At the GGA-PBEsol level, a (11-20)-oriented surface of ScHfN (P3m1, no. 156) (8.0 Å film) shows a density of states within about 0.2 eV of the Fermi level of 0.818 states/eV per atom.
At the r²SCAN level, Pt2FeSi (Fmmm, no. 69) shows a density of states within about 0.2 eV of the Fermi level of 0.378 states/eV per atom, a spin polarisation near the Fermi level of -27.13 % and a largest spin moment on one atom of 2.843 μB.
Experiment gives unstrained Ni0.5Pt0.5 (alloy, Fm-3m) an ordered moment of 0.28 μB (for Ni, magnetic diffuse neutron scattering). At the rSCAN level, NiPt (P4/mmm, no. 123) (on the lattice of RuPt) shows a density of states within about 0.2 eV of the Fermi level of 1.308 states/eV per atom, a mean Fermi velocity of 3.504 10⁵ m/s, a spin polarisation near the Fermi level of -71.33 % and a largest spin moment on one atom of 0.971 μB.
At the r²SCAN level, HfTiZr4Si4 (P4/m, no. 83) (remark: doubtful) shows a density of states within about 0.2 eV of the Fermi level of 0.819 states/eV per atom.
At the revTPSS level, NiAs-type IrSn shows a density of states within about 0.2 eV of the Fermi level of 0.377 states/eV per atom and a mean Fermi velocity of 8.083 10⁵ m/s.
At the TM level, YAg5 (C2/m) shows a density of states within about 0.2 eV of the Fermi level of 0.469 states/eV per atom.
At the rVV10 level, Sn3TiS2Se3 (P3m1, no. 156) shows a density of states within about 0.2 eV of the Fermi level of 0.461 states/eV per atom, a shear modulus (Hill average) of 12.04 GPa, a Young's modulus (Hill average) of 31.96 GPa, an elastic constant C11 of 72.01 GPa, an elastic constant C12 of 35.05 GPa and an elastic constant C13 of 15.36 GPa.
At the r²SCAN+rVV10 level, a 2D slab of Ni5AlSe2 (I4/mmm, no. 139) (3 layers) shows a density of states within about 0.2 eV of the Fermi level of 0.457 states/eV per atom.